Calculated properties

According to r2SCAN+rVV10, VSe₂/monolayer MoSe₂ has an unrelaxed work of separation W_sep of 0.358 J m-2, a vertical distance between the monolayer and the surface of 3.227 Å, a WF of the contact of 5.223 eV and a vacuum level shift on adding the 2D layer of -0.187 eV.
According to r²SCAN, zircon-type HfSiO₄ has a static k value of 11. Measurements on it find a static permittivity of 9.71 (powder, LCR meter at 1 MHz).
According to r²SCAN, TlErTe₂ (R3̄m) (remark: not the ground state; doubtful: the cell isn't fully relaxed) has a formation enthalpy of -1.4 eV atom⁻¹.
At the Boltzmann equation in the hybrid HSE06 level, V4O7 (P-1) (temperature: 300) shows a mean ratio of phonon linewidth to phonon frequency at 300 K from the Boltzmann equation with HSE06 force constants of 1.32 % and a coherence fraction κC/κL at 300 K (HSE06, BTE) of 5.63 %.
At the r2SCAN+rVV10 level, C₈H₁₀CoN₄O₆S₂ (P1̄) shows a net magnetization of 0.1 μ_B/atom.
At the r2SCANh level, Li₂ZnSiSe₄ (I4̄) (remark: without LO-TO splitting) shows an ω_max(Γ) of 420 1/cm.
According to r²SCAN, Co₂Al₉ (P2₁/c) (calculated at 600 K) (remark: metallic, and in good metals electrons carry most of the heat; by r2SCAN, their part is 26 W/(m K) at 300 K; the lattice part leaves out scattering by electrons, so may be too high) has a lattice contribution to the thermal conductivity parallel to a of 2.4 W m-1 K-1, a lattice thermal conductivity κl in the b direction of 2.2 W m-1 K-1 and a lattice thermal conductivity along [001] of 2.4 W m-1 K-1.
At the r2SCAN+U level, La₂FeAlO₆ (R3̄) (calculated at 300 K) shows a frequency at 50% cumulative lattice thermal conductivity of 100 1/cm and a frequency at 90% cumulative lattice thermal conductivity of 426 1/cm.